Fe₂Pr₂O₃S₂ [I4/mmm, No. 139] by r2SCAN meta-GGA (remark: 4f levels left out) → formation energy relative to the convex hull 55 meV atom⁻¹, D_calc 5.83 g/cc, total magnetic moment without the 4f contribution 0.00 μB per formula unit
In₈NiMg₂ [P4/mmm, No. 123] by r2SCAN meta-GGA → absorption cross section per unit volume of a small sphere in water from 400 to 700 nm 6.4 μm²/μm³, absorption cross section per unit volume of a small sphere in water from 700 to 1350 nm 1.7 μm²/μm³
rubidium zinc phosphate (RbZnPO₄) [P2₁, No. 4] by r2SCAN meta-GGA → high-frequency dielectric constant ε∞ 2.53, ε0 − ε∞ 4.71, refr. index 1.59, double refraction 0.019, optical reflectivity at photon energies below Eg 0.052, optical polarizability 8.63 Å³ per formula unit
Mg3CdPo4 [P-43m] by r2SCAN+rVV10 → volume per atom 36.7 A^3/atom
Cu₅Pd₆Ti [Cmmm, No. 65] by r2SCAN meta-GGA → average atomic basin volume of titanium from Bader analysis 9.1 Å3, average atomic basin volume of palladium from Bader analysis 16.1 Å3, average atomic basin volume of copper from Bader analysis 11.3 Å3
Ru₂SrO₆ [P3̄1m, No. 162] by r2SCAN meta-GGA (remark: without LO-TO splitting) → highest-frequency Γ mode without LO–TO splitting 650 1/cm; vs lab value: highest zone-centre phonon 632.5 cm⁻¹ (layered hexagonal, Ru honeycomb, powder, 300 K, polarized Raman)
AlIn₂N₂Sb [P3m1, No. 156] by r2SCAN meta-GGA → lowest q = 0 optical phonon frequency ν_opt (minus sign if imaginary) 28.49 1/cm
AcTa2O6 [P4/mmm] by r2SCAN+rVV10 → volume per atom 14.1 A^3/atom
Bi₄Pd₄Ba₃ [Pmmm, No. 47] by r2SCAN+rVV10 → avg. Bader charge (Ba) 1.30 e, avg. Bader charge (Pd) -0.61 e, avg. Bader charge (Bi) -0.36 e
ZnMgSeS [P3m1, No. 156], substitutional vanadium impurity at the Mg site by r2SCAN with HSE06 band edges → (2+/+) defect level above the top of the valence band 0.22 eV, (2+/+) defect level below the bottom of the conduction band 2.64 eV, (+/0) defect level above the top of the valence band 1.91 eV, (+/0) defect level below the bottom of the conduction band 0.95 eV
GaSr₃Na₃As₄ [P6₃mc, No. 186] by r2SCAN+rVV10 → shear modulus 24.1 GPa, Young's modulus 59.7 GPa, Poisson ratio (ν) 0.24, D_calc 3.91 g/cc, K 37.8 GPa, universal anisotropy index A^U 0.03
CuLi₂Br₃ [Imm2, No. 44] by HSE06 hybrid DFT → computed minimum direct energy gap 3.81 eV, computed SOC-corrected band gap 3.80 eV
PtNiGe₂ [P2₁/m, No. 11] by r2SCAN meta-GGA (remark: metallic, and in good metals electrons carry most of the heat) → B/G 2.37, longitudinal wave velocity 4.66 km s⁻¹, sound velocity vT (shear mode) 2.42 km s⁻¹, mean sound velocity vm 2.71 km s⁻¹, T_Debye 328 K, lower limit of lattice thermal conductivity 0.87 W/(m K)
Ir₂SrSi₂ [I4/mmm, No. 139] by r2SCAN meta-GGA → shear modulus 92 GPa, Young's modulus 218 GPa
PuPbRb₂Br₈ [P2/m, No. 10] by r2SCAN+U → average atomic basin volume of rubidium from Bader analysis 29.9 Å3, average atomic basin volume of lead from Bader analysis 26.8 Å3, average atomic basin volume of plutonium from Bader analysis 19.4 Å3, average atomic basin volume of bromine from Bader analysis 43.9 Å3
NiN2Se2 [C2/m] by r2SCAN with spin–orbit coupling (remark: The undoped crystal's own electrons and holes change the coefficient by 10 μV/K or more up to 10²⁰ per cm³ at 300 K, up to 10²⁰ at 600 K and up to 10²⁰ at 900 K, and the second set's often at heavier doping and lower temperature too. Those values, of which some even have their sign reversed, hang on the gap, and on giving electrons and holes the same relaxation time. r2SCAN usually makes a gap too narrow. HSE06 gives these bands a gap of 0.30 eV) → intrinsic thermopower along the third most conductive direction at room temperature -311 μV K⁻¹, intrinsic thermopower along the third most conductive direction at 600 K -287 μV K⁻¹, intrinsic thermopower along the third most conductive direction at 900 K -257 μV K⁻¹
PrN(100) [Fm3̄m] on top of Ge(100) [Fd3̄m] by r2SCAN+rVV10 with HSE06 band edges (remark: 4f levels left out) → VBO (film relative to the substrate) -0.274 eV, CBO (film relative to the substrate) -0.527 eV
Lu3Si5 on diamond(111) by r2SCAN with HSE06 band edges (remark: this method failed its lab check) → n-type barrier height 4.19 eV, p-type barrier height 1.11 eV
Hf₃Rb₄S₁₄ [C2/c, No. 15] by r2SCAN+rVV10 shifted to the HSE06 gap → E_onset (direct absorption, α = 1/μm) 2.87 eV, computed excess of the optical onset over the energy gap 0.02 eV, α at 589 nm (direct transitions only) 0.00 per μm, ideal PCE at 0.5 μm absorber thickness (direct transitions only) 6.0 %
Ag₈Pt [I4/mmm, No. 139] by r2SCAN meta-GGA → lowest q = 0 optical phonon frequency ν_opt (minus sign if imaginary) 89.22 1/cm
PoBiBr [P3m1, No. 156] by r2SCAN+rVV10 → onset energy of strong light absorption (abs. coeff. 10/μm) 1.859 eV, reflectance at 589 nm 42.53 %, RI at 589 nm 4.590, optical extinction coefficient at a wavelength of 589 nm 0.835, RI at 193 nm 0.677, optical extinction coefficient at a wavelength of 193 nm 1.321
Mn3FeTe6 [R3] by r2SCAN meta-GGA → N(EF) 0.38 per eV per atom
Sc₂CaTe₄ [C2/m, No. 12], temperature: 300 by r2SCAN meta-GGA → maximum directional lattice thermal conductivity at room temperature from the Boltzmann transport equation with r2SCAN 4.52 W/(m K), direction-averaged phonon thermal conductivity of the isotopically pure crystal at room temperature from the Boltzmann transport equation with r2SCAN 3.34 W/(m K), fractional four-phonon contribution to the inverse lifetime of heat-carrying phonons at room temperature from Boltzmann transport theory at the r2SCAN level 6.3 %, r2SCAN BTE mean free path Λ50 at 50% thermal conductivity accumulation at room temperature 35.9 nm, r2SCAN-BTE κl ∥ a at room temperature 1.99 W/(m K), κph(300 K) parallel to b from the Peierls–Boltzmann equation at the r²SCAN level 4.52 W/(m K)
AuAsP₂O₈ [C2/m, No. 12] by r2SCAN meta-GGA → band gap Eg neglecting spin-orbit coupling (r2SCAN) 2.05 eV
InMnBr₃ [Pnma, No. 62] by HSE06 hybrid DFT → computed minimum direct energy gap 2.87 eV
Cr3P [Pm-3n] by r2SCAN meta-GGA → incompressibility 222 GPa
In₂Ti₆Si₂O₄₉P₁₂ [R3̄, No. 148] by r2SCAN shifted to the HSE06 gap → E_onset (direct absorption, α = 1/μm) 4.50 eV, computed excess of the optical onset over the energy gap 0.01 eV, E_onset (direct absorption, α = 10/μm) 4.89 eV, α at 589 nm (direct transitions only) 0.00 per μm, ideal PCE at 0.5 μm absorber thickness (direct transitions only) 0.0 %
Pd₃Zr₃Mg₂ [P6₃/mcm, No. 193] by r2SCAN meta-GGA → critical temperature for superconductivity with Coulomb parameter μ* = 0.10 9.8 K, critical temperature for superconductivity with Coulomb parameter μ* = 0.16 6.6 K
C6H8FeN10O2S2 [C2/c] by r2SCAN+rVV10 → magnetic moment 0.14 Bohr magnetons per atom
SrAuGa6 [P4/mmm] by r2SCAN meta-GGA → C11 83.7 GPa, C12 56.0 GPa, C13 53.4 GPa, C33 117 GPa, C44 29.0 GPa, C66 20.0 GPa
Ga₃Rh₂Ca₃ [Pnma, No. 62] by r2SCAN meta-GGA → incompressibility 66 GPa
CuBaAs [Cmcm, No. 63] by PET-MAD-S 1.6 (machine-learned potential) → volume per atom 29.2 A^3/atom